Simulation summary

According to r2SCAN+rVV10, Mg2CdSb2 [P3m1] has an electron mass m* in the basal (ab) plane of 0.18 mₑ and an electron effective mass along c of 0.16 mₑ.
At the r²SCAN level, VCr4Mn5 [P4/mmm] (remark: may be wrong, to judge by measurements) shows a Curie temperature T_C of 2370 K, a magnetic ordering temperature in the mean-field approximation of 3210 K, a Weiss constant θ of -4690 K and a bandwidth of spin-wave excitations of 885 meV.
At the WC level, Ba2SrInO [P4/mmm] shows a theoretical bandgap of 0.00 eV.
At the MS-PBEl level, TaNbNi [Ima2] shows an average volume per atom of 15.4 Å³/atom.
At the r2SCAN+rVV10 with HSE06 band edges level, the rhombohedral RbDyS2(11-20)/tetragonal SnO(001) interface (remark: 4f levels left out) shows a barrier height for holes going from the film to the substrate of -1.18 eV and a barrier height for electrons going from the substrate to the film of 1.72 eV.
At the r2SCAN + spin-orbit coupling level, conduction electrons in ordered Hf0.75Zr0.25O2 [P1] shows a Seebeck coefficient (1e+18 cm⁻³ doping, 900 K) of -820 μV K⁻¹, a Seebeck coefficient (1e+19 cm⁻³ doping, 900 K) of -622 μV K⁻¹, a Seebeck coefficient (1e+20 cm⁻³ doping, 900 K) of -424 μV K⁻¹ and a Seebeck coefficient (1e+21 cm⁻³ doping, 900 K) of -233 μV K⁻¹.
According to r2SCAN+rVV10 with HSE06 band edges, Cmcm Sr3Sn2O7(100) on Fm-3m NaCl(100) has a barrier height for holes going from the film to the substrate of 1.30 eV and a barrier height for electrons going from the substrate to the film of -1.25 eV.
At the r2SCAN with HSE06 band edges level, Mg(Al) in Al11O15N [P1] (site 1a at 0.53 0.0 0.48) shows a no. of unpaired e⁻ (charge 0) of 1 and a no. of unpaired e⁻ (charge -1) of 0.00.
According to r2SCAN+U, LiTiSi2O6 [C2/c] has a slope of E_g versus pressure of -20.4 meV/GPa, a theoretical volumetric deformation potential of the energy gap of 2.44 eV, a theoretical V(∂E_g^dir/∂V) of 2.57 eV, a d ln M/d ln V of 0.09 and a modulus of hydrostatic compression of 120 GPa.
According to HSE, H(i) in amorphous O63.64La18.18Si18.18 (mean over sites) (remark: this method missed its lab check; a learned potential made the glass; only 3 of 6 sites gave a value) has a vertical defect level above E_v, charge state 0 to +1 of 2.65 eV and an E_c − E_vert(0→+1) of 3.35 eV.
According to HSE, Al(Si)–Si(N) in beta-trisilicon tetranitride [P63/m] has a metastable (2+/3+) triple donor level above the valence band of 0.21 eV, a metastable (2+/3+) triple donor level below the conduction band of 5.57 eV, a metastable (+/2+) double donor level above the valence band of 1.86 eV, a metastable (+/2+) double donor level below the conduction band of 3.92 eV, a metastable (0/+) donor level above the valence band of 1.75 eV and a metastable (0/+) donor level below the conduction band of 4.02 eV.
According to r²SCAN, PdRuO4 [P21/c] has an average volume per atom of 10.6 Å³/atom.
At the r²SCAN level, DyCoGa5 [P4/mmm] shows a Ga 4p electron count per atom (filled states) of 2.0 and an occupied Ga 4p band center relative to the Fermi level of -3.71 eV.
According to r²SCAN, MgIr3Al2 [P4/mmm] has a CIE 1976 lightness of 73, a yellowness (b*) of 1 and a chroma (C*_ab) of 2.
At the revTPSS level, TaNi3 [P21/m] shows an average volume per atom of 11.8 Å³/atom. As measured, TaNi3 (Pmmn) has a volume of 12.22 Å³/atom (diffraction).
According to r²SCAN, ScMn2Ni9 [P4/mmm] has a CIE 1976 lightness of 82, a CIELAB a* of -3, a yellowness (b*) of 3 and a chroma (C*_ab) of 4.
According to r²SCAN, Sc3NiRh2In3 [P-62m] has an average Bader volume of Sc of 11.3 Å^3, an average Bader volume of Ni of 16.6 Å^3, an average Bader volume of Rh of 25.0 Å^3 and an average Bader volume of In of 21.4 Å^3.
According to r2SCAN+rVV10, FeTaTe4 [C2/m] has an EFG tensor eigenvalue V_zz for Fe of -8.85 ×10²¹ V/m², a quadrupole asymmetry parameter for iron of 0.03, an EFG tensor eigenvalue V_zz for Ta of -13.2 ×10²¹ V/m², a quadrupole asymmetry parameter for tantalum of 0.62, an abs(C_Q) for Ta of 1010 MHz and a highest ν_NQR(Ta) of 208 MHz.
According to r²SCAN, CuMgSi4O10 [P4/ncc] has a valence band effective density of states N_v at room temperature of 1.9e+20 per cm³, a VB1–VB2 splitting in the spin channel of the VBM of 0.00 eV and a splitting between the highest spin-up and highest spin-down valence states of 0.66 eV.
At the r²SCAN level, Ti2MnIn [P4/mmm] shows a K_0 of 90 GPa.
According to r²SCAN, V2MoO8 [C2/m] has a density ρ of 3.94 g/cm^3, an energy relative to the most stable decomposition products of 72 meV/atom and an E_coh per atom of 5.68 eV per atom.
According to r²SCAN, CaMg9Ga3 [C2/m] has a K_0 of 44 GPa.
At the r²SCAN level, ZrTiNi2Cu2Al2 [P-4m2] shows a stiffness coefficient c11 of 261 GPa, a stiffness coefficient c12 of 82.7 GPa, a stiffness coefficient c13 of 131 GPa, a stiffness coefficient c33 of 213 GPa, a stiffness coefficient c44 of 85.6 GPa and a stiffness coefficient c66 of 41.0 GPa.
At the r²SCAN level, RhCu8Zn6 [R-3] shows an average Bader charge of Rh of -0.69 e, an average Bader charge of Cu of -0.08 e and an average Bader charge of Zn of 0.22 e.